DFT results

formula, space group, system, measured, method, remark, result
cubic Li-Cu-Sn compound Li2CuSn, "F-43m, #216", -, -, WC, -, density of states within about 0.2 eV of the Fermi energy 0.255 states/eV per atom; Fermi velocity averaged over the Fermi surface 10.02 10⁵ m/s
tetragonal Ti-Al-Cu compound Ti2AlCu, "P4mm, #99", cell parameters taken from Ti2RuCu, -, DFT (PBE), "doubtful: the average over energy may be far from the value at the Fermi level itself, and can even change the other way", density of states within about 0.2 eV of the Fermi energy 1.000 states/eV per atom
hexagonal Nb2CSn, "P63/mmc, #194", cell parameters taken from Nb2CAs, -, DFT-LDA, -, density of states within about 0.2 eV of the Fermi energy 0.302 states/eV per atom
L12 TiZn3, "Pm-3m, #221", -, -, DFT (PBE), -, density of states within about 0.2 eV of the Fermi energy 0.807 states/eV per atom; Fermi velocity averaged over the Fermi surface 3.553 10⁵ m/s
alpha-Pt2Si, -, -, -, DFT (PBEsol), -, density of states within about 0.2 eV of the Fermi energy 0.250 states/eV per atom; Fermi velocity averaged over the Fermi surface 10.52 10⁵ m/s; Voigt–Reuss–Hill shear modulus 68.69 GPa; VRH Young's modulus 187.5 GPa; c11 315.3 GPa; c12 218.4 GPa
tetragonal V3NbN4 (vanadium niobium nitride), "P4/mmm, #123", -, -, DFT (PBE), -, density of states within about 0.2 eV of the Fermi energy 0.793 states/eV per atom
α-Sn, Fd-3m, +1.5% biaxial strain in the (001) plane, -, rSCAN, -, density of states within about 0.2 eV of the Fermi energy 0.037 states/eV per atom
CsCl-type TiRu, -, +1% biaxial strain parallel to (110), -, DFT (PBE), -, density of states within about 0.2 eV of the Fermi energy 0.258 states/eV per atom; Fermi velocity averaged over the Fermi surface 6.974 10⁵ m/s; strain energy 3.259 meV per atom; avg. in-plane stress (+ = tension) 3.529 GPa
fcc Fe, "Fm-3m, #225", -, "Young's modulus = 120 GPa (austenite (fcc), 1185 K, dynamic technique), C44 = 77 GPa (γ (fcc), single crystal, 1428 K, adiabatic, approximate); Fe (Im-3m): shear modulus = 80 GPa (99.9+% purity)", DFT (PBE), not the ground state, density of states within about 0.2 eV of the Fermi energy 1.482 states/eV per atom; Fermi velocity averaged over the Fermi surface 3.761 10⁵ m/s; spin polarization P close to the Fermi level 13.28 %; Voigt–Reuss–Hill shear modulus 141.0 GPa; VRH Young's modulus 346.1 GPa; c44 184.3 GPa
δ-TiH2, Fm-3m, -, -, r2SCAN meta-GGA, -, "density of states within about 0.2 eV of the Fermi energy 0.554 states/eV per atom; Fermi velocity averaged over the Fermi surface 1.958 10⁵ m/s; direction-averaged Drude plasma frequency 2.953 eV; product of resistivity and electron mean free path, averaged over directions 10.77 10⁻¹⁶ Ω m²"
monoclinic Pt3NiGe2Si2, "Pm, #6", -, -, DFT (PBEsol), -, density of states within about 0.2 eV of the Fermi energy 0.302 states/eV per atom
B2 CoAl, Pm-3m, -, -, DFT-LDA, -, "density of states within about 0.2 eV of the Fermi energy 0.417 states/eV per atom; Fermi velocity averaged over the Fermi surface 3.099 10⁵ m/s; direction-averaged Drude plasma frequency 4.109 eV; product of resistivity and electron mean free path, averaged over directions 16.51 10⁻¹⁶ Ω m²"
BaZn2Si2, I4/mmm, on the lattice of BaMg2Si2, -, r2SCAN meta-GGA, -, density of states within about 0.2 eV of the Fermi energy 0.185 states/eV per atom
tetragonal W-Al compound W2Al3, "I4/mmm, #139", -, -, DFT-LDA, -, density of states within about 0.2 eV of the Fermi energy 0.480 states/eV per atom
V2C, P-3m1, -, -, DFT (PBEsol), -, density of states within about 0.2 eV of the Fermi energy 0.526 states/eV per atom
NiS, P63/mmc, on the lattice of NiSe, "unstrained NiS (hexagonal, P63/mmc): ordered moment = 1.7 μB (for Ni, neutron diffraction)", DFT (PBEsol), -, "density of states within about 0.2 eV of the Fermi energy 0.838 states/eV per atom; Fermi velocity averaged over the Fermi surface 3.163 10⁵ m/s; largest atomic spin magnetic moment 0.000 μB; direction-averaged Drude plasma frequency 4.757 eV; ħω_p,ab 4.153 eV; c-axis unscreened plasma energy 5.778 eV"
Nb2GaC MAX phase, -, -, -, r2SCAN meta-GGA, -, density of states within about 0.2 eV of the Fermi energy 0.417 states/eV per atom
rock-salt HfN, Fm-3m, -, "HfN (Fm-3m): plasma energy = 8.01 eV (film, 295 K, Drude-Lorentz fit to published optical spectra)", DFT (PBEsol), -, "density of states within about 0.2 eV of the Fermi energy 0.303 states/eV per atom; Fermi velocity averaged over the Fermi surface 10.95 10⁵ m/s; direction-averaged Drude plasma frequency 9.312 eV; product of resistivity and electron mean free path, averaged over directions 6.504 10⁻¹⁶ Ω m²"
orthorhombic W-Co-Ni compound W2CoNi, "Pmmm, #47", -, -, r2SCAN meta-GGA, -, "density of states within about 0.2 eV of the Fermi energy 0.634 states/eV per atom; Fermi velocity averaged over the Fermi surface 3.998 10⁵ m/s; direction-averaged Drude plasma frequency 5.537 eV; product of resistivity and electron mean free path, averaged over directions 9.475 10⁻¹⁶ Ω m²"
cubic Zr-Ga-Al compound ZrGa2Al, "Fm-3m, #225", cell parameters taken from ZrCu2Al, -, r2SCAN meta-GGA, -, "density of states within about 0.2 eV of the Fermi energy 0.797 states/eV per atom; Fermi velocity averaged over the Fermi surface 4.959 10⁵ m/s; direction-averaged Drude plasma frequency 6.727 eV; product of resistivity and electron mean free path, averaged over directions 7.012 10⁻¹⁶ Ω m²"
tetragonal Ti-Ta-Al compound TiTaAl2, "P4/mmm, #123", -, -, LAK, -, density of states within about 0.2 eV of the Fermi energy 0.570 states/eV per atom
LaAl4, I4/mmm, -, -, DFT (PBE), -, density of states within about 0.2 eV of the Fermi energy 0.506 states/eV per atom
NbSSe, -, "sheet, two layers, turned 180°, Se over a hollow", -, PBE+D3(BJ), -, density of states within about 0.2 eV of the Fermi energy 0.875 states/eV per atom; interlayer binding energy of the bilayer 0.595 J/m²
Cr3Si-type V3Au, -, -, -, PW91, -, density of states within about 0.2 eV of the Fermi energy 1.817 states/eV per atom
FeB-type TiSi, Pnma, +3% biaxial strain in the (100) plane, -, r2SCAN meta-GGA, -, density of states within about 0.2 eV of the Fermi energy 0.295 states/eV per atom
ZrHf2C3, P-3m1, -, -, DFT (PBEsol), -, density of states within about 0.2 eV of the Fermi energy 0.144 states/eV per atom
C15 SrIr2, -, -, -, DFT (PBE), -, density of states within about 0.2 eV of the Fermi energy 1.095 states/eV per atom
trigonal Ti-W compound TiW2, "P-3m1, #164", -, -, DFT (PBEsol), -, density of states within about 0.2 eV of the Fermi energy 1.043 states/eV per atom; Fermi velocity averaged over the Fermi surface 3.796 10⁵ m/s; Voigt–Reuss–Hill shear modulus 87.57 GPa; VRH Young's modulus 234.6 GPa; c11 354.5 GPa; c12 191.6 GPa
cubic Li-Ga compound LiGa3, "Pm-3m, #221", -, -, DFT-LDA, -, density of states within about 0.2 eV of the Fermi energy 0.328 states/eV per atom; Fermi velocity averaged over the Fermi surface 12.70 10⁵ m/s
trigonal Hf2TiC3 (hafnium titanium carbide), "P-3m1, #164", -, -, DFT (PBEsol), -, density of states within about 0.2 eV of the Fermi energy 0.147 states/eV per atom; Voigt–Reuss–Hill shear modulus 183.5 GPa; VRH Young's modulus 442.7 GPa; c11 491.4 GPa; c12 125.5 GPa; c13 138.3 GPa
cubic Nb, "Im-3m, #229", -0.75% biaxial strain parallel to (001), -, DFT-LDA, -, density of states within about 0.2 eV of the Fermi energy 1.456 states/eV per atom; Fermi velocity averaged over the Fermi surface 5.807 10⁵ m/s; strain energy 1.243 meV per atom; avg. in-plane stress (+ = tension) -1.772 GPa
cubic Ti3AlC (titanium aluminum carbide), "Pm-3m, #221", -, -, DFT-LDA, -, density of states within about 0.2 eV of the Fermi energy 0.562 states/eV per atom